DFT results

We ran DFT-r2SCAN on BaCa2Br6 in #162 and found that its volume is 37 Å³/atom.

We ran r2SCANh on TlCu14In7Ga6O28 in #147 and found that its volume is 12 Å³/atom.

When K3LaSb2Te6 in #12 is calculated with r2SCAN+rVV10, the volume is 36 Å³/atom.

We ran DFT-r2SCAN on SrScO in #63 and found that its volume is 27 Å³/atom.

When Sr3Si2SnGe in Imm2 is calculated with DFT-r2SCAN, the volume is 28 Å³/atom.

We ran B1WC on MgP in #139 and found that its volume is 24 Å³/atom.

When Sr2Rh4InGa3 in P-4m2 is calculated with DFT-r2SCAN, the volume is 20 Å³/atom.

We ran DFT-r2SCAN on Ti2CO in R-3m and found that its volume is 10 Å³/atom.

When Hf3ZrTi2Au3Cu3 in #35 is calculated with DFT-HSE06, the volume is 17 Å³/atom.

When Cs3Ag2PuCl9 in #164 is calculated with r2SCAN+U, the volume is 31 Å³/atom.

We ran r2SCAN+rVV10 on Tl5LaCl8 in #82 and found that its volume is 28 Å³/atom.

We ran HSE06+D3(BJ) on GeGaBiSe in #156 and found that its volume is 27 Å³/atom.

We ran DFT-PBEsol on BiInS3 in #11 (+1.6% equibiaxial strain in (010)) and found that its volume is 26 Å³/atom.

We ran DFT-r2SCAN on Mg2HfTiO6 in #146 and found that its volume is 11 Å³/atom.

When TiVC2 in #166 is calculated with DFT-PBEsol, the volume is 9 Å³/atom.

We ran HISS on SiS2 in #154 (under an applied pressure of 3 GPa) and found that its volume is 20 Å³/atom. Experiment gives SiS2 (I-42d) at ambient pressure a volume of 21.34 Å³/atom (diffraction).